DFT results

We ran GGA-PBE on CrBr3 (#148) and found that its computed smallest direct gap is 1.53 eV. Experimentally, CrBr3 (R-3) has an optical gap of 1.68 eV (4.2 K, optical absorption).